First-principles data

Ca5Sb3 [I4/mcm] by PBE => mass density 3.73 g/cc, energy relative to competing phases 51 meV/atom, cohesive energy per atom 3.15 eV per atom, electronic density of states at the Fermi level N(EF) 0.07 per eV per atom
CeFeSi2 [Cmcm] by PBE => G 79 GPa, elastic modulus 196 GPa
Cs2BeMn2Se4 [P42/nnm] by r2SCAN+rVV10 => calculated band-gap energy 2.33 eV
Al2GaP2As [I-4m2] by PBE+D3(BJ) => directionally averaged hole effective mass (harmonic mean) 0.263 mₑ
KCrAs2S7 [C2], biaxial ε∥ = +1.6%, (001) plane by PBEsol => calculated band-gap energy 0.43 eV
Mn4As2Te [R3m] by r2SCAN+rVV10 => maximum local moment m_max 4.31 μ_B, magnetization 0.00 T, min(E_non-FM) − EFM -307.1 meV per magnetic atom
CuAlO2 with Li impurities at 10^16 cm⁻³, obtained under growth conditions of T = 800 °C, anion share 1 and Cu share 0 by r2SCAN => common logarithm of the number of holes per cubic centimeter 18.54, base-10 logarithm of the equilibrium solubility in cm⁻³ 18.79, μ − μ_sat -0.595 eV
CeThO4 [P4/mmm] by r²SCAN => pressure coefficient of the highest zone-center phonon frequency 3.44 cm⁻¹ per GPa, Grüneisen parameter γ of the highest Γ-point mode 1.14, dω/dP of the highest Raman-active mode 3.44 cm⁻¹ per GPa, lowest mode Grüneisen parameter among Γ-point phonons above 50 cm⁻¹ 1.14, bulk modulus under hydrostatic pressure 194 GPa, highest Γ-point phonon frequency without LO–TO splitting 587 1/cm
TiTcC2 [P63/mmc] by r²SCAN (remark: the magnetic order is undecided) => maximum local moment m_max 0.29 μ_B, magnetization 0.13 T, magnitude of the spin polarization at the Fermi level 37 %, min(E_non-FM) − EFM 3.5 meV per magnetic atom
NdCoGe [P4/nmm] by r²SCAN (remark: 4f moments left out) => maximum local moment m_max 1.50 μ_B, magnetization 0.00 T, magnitude of the spin polarization at the Fermi level 0.0 %, min(E_non-FM) − EFM -32 meV per magnetic atom
CuInW2O8 [P2], +2% uniaxial strain along [001], other dimensions held by PBEsol (remark: doubtful) => directionally averaged hole effective mass (harmonic mean) 2.808 mₑ, uniaxial tensile stress (negative in compression) 5.157 GPa
Sn4Se5S3 [Cm], 2D sheet, 2-layer by PBE+D3(BJ) => energy of cleavage 0.37 J/m2
K2Au2P2Se6 [C2/m] by optB86b-vdW => mass density 5.21 g/cc, energy relative to competing phases -5 meV/atom
NiAsP [Pmn21] by r²SCAN => V/N 15.0 Å³ per atom
Hf2SiAsTe2 [P-4m2] by phonons alone in PBEsol, at 300 K => electron mean free path λ (300 K) 15.7 nm
rock-salt YAs by PBEsol => V/N 23.7 Å³ per atom; vs experiment: volume = 24.21 Å³/atom (diffraction)
KAgPdF6 [P312] by HSE06 => calculated band-gap energy 2.80 eV
zinc-blende CdTe, (110) facet, 6.8 Å thick film by PBEsol => calculated band-gap energy 1.54 eV; vs experiment: bulk CdTe (cubic, F-43m): band gap = 1.44 eV (direct)
AgCuAl2 [R3m] by PBEsol => Debye characteristic temperature from elastic data 352.0 K
Ba3B2Se6 [R-3c] by DD-r2SCANH with spin-orbit coupling => calculated band-gap energy 3.97 eV
CsLuC2O6 [C2/c] by PBEsol => static dielectric constant κ 8.1
SrAg5 [P6/mmm] by WC => DOS within ~0.2 eV of EF 0.413 states/eV per atom
HfPt3 [P63/mmc] by PBE => bulk modulus B 229 GPa
rock-salt MgO by GW (G0W0@PBE) => calculated Eg (direct) 6.850 eV; vs experiment: band gap = 7.5 eV (rocksalt, direct)
Be2B2O5 [Cmc21] by HSE06 => calculated band-gap energy 9.53 eV
Au2ICl [Cmm2] by HSE06 => calculated minimum direct band gap 2.71 eV
PrPd5Al2 [I4/mmm] by r²SCAN => E_form -0.90 eV per atom
PCl5 [P-43m] by r2SCAN+D4 => mass density 1.93 g/cc, energy relative to competing phases 25 meV/atom; vs experiment: PCl5 (P4/n): density = 2.12 g/cm³ (298 K)
K2AgSb [Cmcm] by HSEsol => calculated minimum direct band gap 1.88 eV, calculated SOC-corrected band gap 1.59 eV, mass density 3.81 g/cc, energy relative to competing phases -30 meV/atom
TaVC2 [P-6m2], lattice fixed to that of TaNbC2 by WC => net spin moment 0.21 μB/atom
FeCl3 [C2/c] by r2SCAN+rVV10 => magnetization 0.00 T, min(E_non-FM) − EFM -23 meV per magnetic atom
Bi2O2Se [I4/mmm], biaxially strained by +2.25% in the (001) plane, cell otherwise fixed by r²SCAN => electron effective mass 0.17 mₑ; vs experiment: unstrained Bi2O2Se (I4/mmm): electron mass = 0.13 m_e (in the basal plane, Shubnikov-de Haas oscillations)